BaHgSn2 (Cmcm, No. 63)
functional: r²SCAN+rVV10
net magnetic moment: 0.0 μB/atom

NaLiNpSe3 (P21/m, No. 11)
functional: r²SCAN+rVV10
net magnetic moment: 0.0 μB/atom

Sc2BiSe (R-3m, No. 166)
functional: r²SCAN+rVV10
net magnetic moment: 0.0 μB/atom

Sc4ZrO2N4 (C2/m, No. 12)
functional: r2SCAN
net magnetic moment: 0.0 μB/atom

Ti2Rh (Cmcm, No. 63)
functional: r2SCAN
net magnetic moment: 0.1 μB/atom

W5Si3 (I4/mcm)
functional: r2SCAN
net magnetic moment: 0.0 μB/atom

Ni3In (Pm-3m, No. 221)
functional: LDA
net magnetic moment: 0.0 μB/atom

CdZnBr4 (I41cd, No. 110)
functional: r²SCAN+rVV10
net magnetic moment: 0.0 μB/atom

Y3Rh2Sb3 (P21/m, No. 11)
functional: r2SCAN
net magnetic moment: 0.0 μB/atom

Co4FePtNi12 (P-1), +2% uniaxial strain along [100], other dimensions held
functional: PBEsol
net magnetic moment: 1.0 μB/atom

MnCo2CuInSi (P3m1)
functional: r2SCAN
remark: the magnetic order is undecided
net magnetic moment: 0.8 μB/atom

Pd13Ag3 (Amm2, No. 38)
functional: r2SCAN
net magnetic moment: 0.2 μB/atom

PbMg(BO3)2 (R-3, No. 148)
functional: r2SCAN
net magnetic moment: 0.0 μB/atom

La2Y9Sc (P4/mmm, No. 123)
functional: r2SCAN
net magnetic moment: 0.0 μB/atom

NbMnIrNi (Pmmm, No. 47)
functional: optB86b-vdW
net magnetic moment: 0.6 μB/atom

FeRu6P4 (P-6m2, No. 187)
functional: r2SCAN
net magnetic moment: 0.0 μB/atom

NaPb3PmO5 (Pmna, No. 53)
functional: r2SCAN
remark: 4f moments left out
net magnetic moment: 0.0 μB/atom

Ti7MoN8 (P4/mmm, No. 123)
functional: r2SCAN
net magnetic moment: 0.0 μB/atom

columbite-type nickel niobate
functional: HSEsol
net magnetic moment: 0.2 μB/atom

NaTlFeCl5 (C2/c, No. 15)
functional: r²SCAN+U+rVV10
net magnetic moment: 0.0 μB/atom

GaCr5Se8 (F-43m, No. 216)
functional: r2SCAN
net magnetic moment: 1.2 μB/atom

AlGePo (R-3m, No. 166)
functional: HSE06
net magnetic moment: 0.0 μB/atom

Ca4Au5Ge3 (P-6m2)
functional: r2SCAN
net magnetic moment: 0.0 μB/atom

CaLaNiFeO6 (Pc)
functional: r²SCAN+U
net magnetic moment: 0.5 μB/atom

Na2TiVO5 (Cmc21, No. 36)
functional: r²SCAN+U
net magnetic moment: 0.1 μB/atom

NdSb (neodymium antimonide) (P4/mmm, No. 123)
functional: r²SCAN+rVV10
remark: 4f moments left out
net magnetic moment: 0.0 μB/atom
measured: NdSb (Fm-3m): saturation moment per atom = 1.405 μB (single crystal, in a saturating field, 1.8 K, high-field magnetization)

MgHgSi2P4 (I-4, No. 82)
functional: HSE06
net magnetic moment: 0.0 μB/atom

NbSi2AsP3 (R3m, No. 160)
functional: r²SCAN+rVV10
remark: the magnetic order is undecided
net magnetic moment: 0.1 μB/atom

GdInO3 (gadolinium indate) (P3m1, No. 156), m/n superlattice, m = 1, n = 1
functional: PBEsol+SOC
net magnetic moment: 1.4 μB/atom

RuCo3 (P4/mmm, No. 123), lattice parameters set to FeCo3 values
functional: PBEsol
net magnetic moment: 1.2 μB/atom

MnCo2Ge (Fm-3m, No. 225), (001) plane strained biaxially by +0.8%
functional: BLYP
net magnetic moment: 1.3 μB/atom
measured: unstrained MnCo2Ge (Heusler, Fm-3m): saturation moment per atom = 1.23 μB

SrCaLa (P4/nmm)
functional: r2SCAN
net magnetic moment: 0.0 μB/atom